First-principles data

Within DFT-HSE06, manganese lead germanide (Mn$_{16}$PbGe) (C2/m) is found to have a calculated energy band gap of 0.00 eV.
A Mo substitutional on Hf (MoHf) in ferroelectric orthorhombic hafnium oxide was studied in r2SCAN with HSE06 band edges, where its E$_{ZPL}$ (electron capture, initial charge +1) equals 3.48 eV, its reorganisation energy λ for electron capture by a centre of charge +1 equals 0.93 eV, its mean energy of the phonons coupled to electron capture by a center of charge +1 equals 77 meV, its lower bound on the Huang–Rhys factor S for electron capture in charge state +1 equals 12.1, its classical activation energy for non-radiative electron capture by a centre of charge +1 equals 1.76 eV and its PL peak position for radiative electron capture by the +1 charge state equals 2.56 eV.
Within r2SCAN+rVV10, thallium tin sulfide (Tl$_4$Sn$_5$S$_{12}$) (P$\bar{1}$) is found to have a convex hull distance ΔE$_{hull}$ of 15 meV per atom, an atomization energy per atom of 3.54 eV atom⁻¹, a theoretical density of 5.57 g/cc and a DFT+SOC formation energy of -0.472 eV atom⁻¹. When it is measured, the density is 5.57 g/cm³ (triclinic, calculated from X-ray cell).
Within DFT-r2SCAN, Sc6In2BO (Fm-3m) is found to have a real relative permittivity (n² − k²) at 633 nm of 12 and a dielectric loss factor ε″ at 633 nm wavelength of 17.
R$\bar{3}$m Sb$_2$Te$_2$Se(0001) covered by Fm$\bar{3}$m PbF$_2$(111) was studied in r2SCAN+rVV10 with HSE06 band edges, where its valence band offset ΔE$_v$ (positive if lower in Sb$_2$Te$_2$Se) equals -2.56 eV and its conduction band offset ΔE$_c$ (positive if lower in Sb$_2$Te$_2$Se) equals 2.66 eV.
Within DFT-r2SCAN, URhGa intermetallic (P$\bar{6}$2m) is found to have a main component V$_{zz}$ of the EFG tensor at Ga of -5.24 ×10²¹ V/m², an electric field gradient asymmetry η at the gallium nucleus of 0.08, a magnitude of the Ga quadrupole coupling constant of 21.7 MHz and a highest zero-field quadrupole resonance frequency of the Ga nuclei of 10.8 MHz.
Within DFT-r2SCAN, CoPd2 (Immm) is found to have a Co 3d partial density of states at the Fermi level per eV per Co atom of 0.87 and a Pd 4d partial density of states at the Fermi level per eV per Pd atom of 0.32.
Within DD-RSH-CAM, a Zr substitutional on La (ZrLa) in LaHPo (P$\bar{6}$m2) is found to have an E(+/0) - E$_{VBM}$ of 2.22 eV and an E$_{CBM}$ - E(+/0) of 0.09 eV.
Within r2SCAN+rVV10, In$_5$Ga$_2$Bi$_2$ intermetallic (Cmce) is found to have a magnitude of the Bi quadrupole coupling constant of 44.7 MHz and a highest zero-field quadrupole resonance frequency of the Bi nuclei of 7.24 MHz.
Within LAK, triiron tetraselenide (C2/m) (-1% uniaxial strain along [100]) is found to have a calculated energy band gap of 0.00 eV. As measured, unstrained Fe3Se4 (C2/m) has a band gap of 0 eV (metallic, no gap).
potassium plutonium vanadium chloride (KPuVCl$_6$) (P$\bar{3}$1c) was studied in r2SCAN+U, where its volume equals 30.3 Å3/atom.
Within PBEsol+DMFT, chromium iron gallium nitride (Cr$_2$FeGaN) (P4/mmm) is found to have a maximum PM-phase persistent d-shell moment of 1.052 μB, a largest unscreened (instantaneous) d-shell local moment of 2.136 μB and an effective mass enhancement of 2.462.
La7In (Fm-3m) was studied in DFT-r2SCAN, where its ν (Hill average) equals 0.279, its longitudinal sound speed in the polycrystalline material equals 2.729 km s⁻¹, its transverse wave speed c$_T$ in a polycrystalline solid equals 1.510 km s⁻¹ and its Θ$_D$ (elastic) equals 154.4 K.
Holes in SnO (Pmn21) was studied in HSE06 with spin–orbit coupling, where its thermopower at 900 K for a doping level of 1e+18 cm⁻³ equals 682 uV/K, its thermopower at 900 K for a doping level of 1e+19 cm⁻³ equals 484 uV/K, its thermopower at 900 K for a doping level of 1e+20 cm⁻³ equals 288 uV/K and its thermopower at 900 K for a doping level of 1e+21 cm⁻³ equals 123 uV/K.
calcium lead oxide (Ca$_2$Pb$_3$O$_8$) (R$\bar{3}$m) was studied in DFT-r2SCAN, where its volume equals 15.3 Å3/atom.
Within r2SCAN+rVV10, ordered LaSb$_{0.8}$As$_{0.2}$ (I4/mmm) is found to have a fraction of incident sunlight absorbed by an opaque specimen of 62 %, a light transmittance τ$_v$ of a 10 nm layer of 41 %, a width of the hyperbolic region of 0.00 eV and an absorptive part ε$_2$ of the interband dielectric function averaged from 800 to 2500 nm of 11.
Within DFT-r2SCAN, a (110) slab of titanium nitride (Ti$_4$N) (Cmmm) (Ti termination above Ti and N) is found to have an isotropic part of the surface stress tensor (positive for tension) of 5.3 N/m.
Within r2SCAN+U, Fe$_6$O$_7$F$_5$ (Pm) is found to have a mean Bader atomic volume of iron of 7.6 Å³, a mean Bader atomic volume of oxygen of 12.9 Å³ and a mean Bader atomic volume of fluorine of 12.1 Å³.
Within r2SCAN+U, Ba2La2CoW2O12 (R-3m) is found to have an electron DOS mass m$_{de}$ of 1.5 m0, an effective density of states in the conduction band at 300 K of 4.6e+19 per cm³, a spacing of the two lowest conduction bands in the spin channel of the CBM of 0.19 eV, an opposite-spin CB edge relative to the overall CB minimum of 0.14 eV, a hole effective mass m$_p$* of 3.6 m0 and a density of states effective mass of holes of 6.2 m0.
Within r2SCAN shifted to the HSE06 gap, TiPmSbO$_6$ (P$\bar{3}$1c) is found to have an ordinary-ray index of refraction at a wavelength of 589 nm of 2.07 and a refractive index n$_c$ at 589 nm of 1.98.
NiIr$_3$ intermetallic (I4/mmm) was studied in DFT-r2SCAN, where its main component V$_{zz}$ of the EFG tensor at Ni equals -0.64 ×10²¹ V/m², its electric field gradient asymmetry η at the nickel nucleus equals 0.00, its magnitude of the Ni quadrupole coupling constant equals 2.49 MHz and its highest zero-field quadrupole resonance frequency of the Ni nuclei equals 1.25 MHz.
Within SevenNet-0 (machine-learned potential), WTaAl$_2$ intermetallic (Cmmm) (remark: doubtful: it relaxed to a cell whose proportions differ from the given one's by over 8%) is found to have a lowest ω$_{opt}$(Γ) (< 0 if imaginary) of 44.98 cm^-1.
Within r2SCAN+rVV10, C$_2$H$_7$N$_7$ (Pnma) is found to have an average electron effective mass of 3.60 m0.
potassium barium cerium oxide (K$_3$BaCe$_2$O$_6$) (C2/m) was studied in r2SCAN+U, where its volume equals 18.5 Å3/atom.
Within r2SCAN+rVV10, cesium actinium oxide (Cs$_4$AcO$_4$) (C2/m) is found to have a d$_{NN}$(Ac–O) of 2.40 Å and a d$_{NN}$(Cs–O) of 2.78 Å.
TiFe$_3$PtNi intermetallic (Pm) (on the lattice of MnFe3PtNi) was studied in LAK (remark: doubtful), where its average DOS within approximately ±0.2 eV of the Fermi level equals 0.517 states/eV per atom, its spin polarisation near the Fermi level equals -44.56 % and its maximum atom-resolved spin moment equals 2.796 μB.
Within r2SCAN+rVV10, NaLiNbCl6 (P-31c) is found to have a main component V$_{zz}$ of the EFG tensor at Na of -0.21 ×10²¹ V/m², an electric field gradient asymmetry η at the sodium nucleus of 0.51, a magnitude of the Na quadrupole coupling constant of 0.528 MHz, a highest zero-field quadrupole resonance frequency of the Na nuclei of 0.276 MHz, a main component V$_{zz}$ of the EFG tensor at Li of -0.016 ×10²¹ V/m² and an electric field gradient asymmetry η at the lithium nucleus of 0.96.
Within DFT-r2SCAN, BeNa$_2$SiO$_4$ (P2$_1$/c) (remark: without LO-TO splitting) is found to have a highest optical phonon frequency at Γ of 1053 cm^-1.
Within DFT-r2SCAN, strontium monogermanide (Pnma) is found to have a magnitude of the Ge quadrupole coupling constant of 58.7 MHz and a highest zero-field quadrupole resonance frequency of the Ge nuclei of 9.46 MHz.
Within r2SCAN with HSE06 band edges, a N substitutional on S (NS) in copper zinc aluminum sulfide (CuZn$_2$AlS$_4$) (I$\bar{4}$2m) (in the growth that favours it most) (remark: further charges may be stable) is found to have an energy of formation for net charge 0 with the electron chemical potential at the VBM of 2.62 eV and an energy of formation for net charge -1 with the electron chemical potential at the VBM of 3.44 eV.
V4GaC3 (P63/mmc) was studied in DFT-r2SCAN, where its phonon energy at 50% accumulation of the 77 K electrical resistivity equals 23 meV.
Within DFT (LDA), CsZnCoH6 (P312, trigonal) is found to have a C$_{13}$ of 19.18 GPa, a C$_{33}$ of 76.61 GPa, a C$_{44}$ of 8.16 GPa, a ν (Hill average) of 0.331, a longitudinal sound speed in the polycrystalline material of 3.961 km s⁻¹ and a transverse wave speed c$_T$ in a polycrystalline solid of 1.992 km s⁻¹.